Measured properties

HfN (rock-salt, Fm-3m, 8 atoms per cell) | measured | unit cell volume 92.65 Å³, or 11.58 Å³ per atom
NaPb (tI64, I41/acd, Z = 32) | measured | unit cell volume 1986 Å³, or 31.04 Å³ per atom
GdV6Sn6 (MgFe6Ge6-type hexagonal, P6/mmm, 13 atoms per cell, single crystal, 300 K, single-crystal X-ray diffraction) | measured | unit cell volume 243.5 Å³, or 18.73 Å³ per atom
InH9C3 (R-3, hexagonal axes, Z = 18, 100 K, diffraction) | measured | unit cell volume 2743 Å³, or 11.72 Å³ per atom
NiSb2 (Pnnm, Z = 2, diffraction) | measured | unit cell volume 125.7 Å³, or 20.95 Å³ per atom
La3SbO3 (C2/m, 28 atoms per cell, 293 K, diffraction) | measured | unit cell volume 616.7 Å³, or 22.02 Å³ per atom
SiPt (Pnma, Z = 4, diffraction) | measured | unit cell volume 119.6 Å³, or 14.95 Å³ per atom
PtTe (ZrCl-type rhombohedral, R-3m, hexagonal axes, 12 atoms per cell, 200 K, hexagonal setting, single crystal x-ray diffraction) | measured | unit cell volume 269.3 Å³, or 22.44 Å³ per atom